Computed values

HSE run on triclinic NH4Ge3O8B [#2] finished: calculated band gap = 5.3 eV
AM05 run on monoclinic Co6RuFe2La3 [#12] (remark: doubtful: it includes the strain energy of another functional's geometry) finished: formation energy = 0.1 eV/atom
r²SCAN run on cubic V4CuSe8 [#216] finished: mean Bader basin volume (Cu) = 14.6 Å³, mean Bader basin volume (V) = 10.1 Å³, mean Bader basin volume (Se) = 26.1 Å³
GGA-PBEsol run on cubic AlIn3Sb4 [#215] finished: lowest optical phonon at the zone centre (negative if imaginary) = 35.74 cm⁻¹, mean lattice thermal conductivity at 300 K = 10.87 W/(m K), mean lattice thermal conductivity at 300 K with a single isotope of each element = 10.93 W/(m K)
HSE run on Si, Zn migration by the interstitial mechanism, diamond-cubic, charge 0 finished: migration barrier (in all three dimensions) = 0.98 eV
HSE run on orthorhombic AlBiO3 [#26] finished: electronic permittivity = 4.87, refractive index = 2.21, birefringence = 0.182, reflectance below the gap = 0.142, electronic polarisability = 7.87 Å³ per formula unit
r²SCAN run on LaCoAl5 [P4/mmm] finished: volume = 18 Å³/atom
r2SCAN+rVV10 with HSE06 band edges run on LaOBr(001) [P4/nmm] grown on BaSnO3(100) [Pm-3m] finished: valence offset (film less substrate) = -1.86 eV, conduction offset (film less substrate) = 0.580 eV
r2SCAN+rVV10 run on Tl2TiBrCl5 [I4mm] finished: energy above hull = 2 meV/atom, cohesive energy = 3.56 eV/atom, density = 5.03 g/cm³, formation energy with spin-orbit coupling = -1.553 eV/atom
r2SCAN+rVV10 run on monoclinic C6H8Cl2N4 [#15] finished: energy above hull = 251 meV/atom, cohesive energy = 4.51 eV/atom, density = 1.59 g/cm³
HSE run on Mn3WO6 [R-3] finished: calculated band gap = 3.0 eV
HSE run on 3C-SiC, migration of the lanthanum interstitial, q=+3 (remark: this method missed its lab check) finished: migration barrier (in all three dimensions) = 3.28 eV
GW (G0W0@r2SCAN) run on cubic Zn4B6O12Se [#217] finished: calculated least direct gap = 7.21 eV, quasiparticle weight at valence top = 0.82, quasiparticle weight at conduction bottom = 0.85, calculated band gap with spin-orbit coupling = 7.17 eV, calculated least direct gap with spin-orbit coupling = 7.17 eV [observed: band gap = 4.42 eV (optical)]
r²SCAN run on Hf2Cu4ZnAl [P-3m1] finished: interband ε2 (3 eV) = 13, interband ε2 (5 eV) = 9.9
r²SCAN run on ScBiO3 [R-3], at 2 GPa finished: lowest optical phonon at the zone centre (negative if imaginary) = 105.5 cm⁻¹, mean electronic relative permittivity = 5.609, long-wavelength refractive index (mean over directions) = 2.368, birefringence (extraordinary less ordinary index) = -0.027
r²SCAN run on Rb4KH5 [R-3m] finished: formation energy = -0.3 eV/atom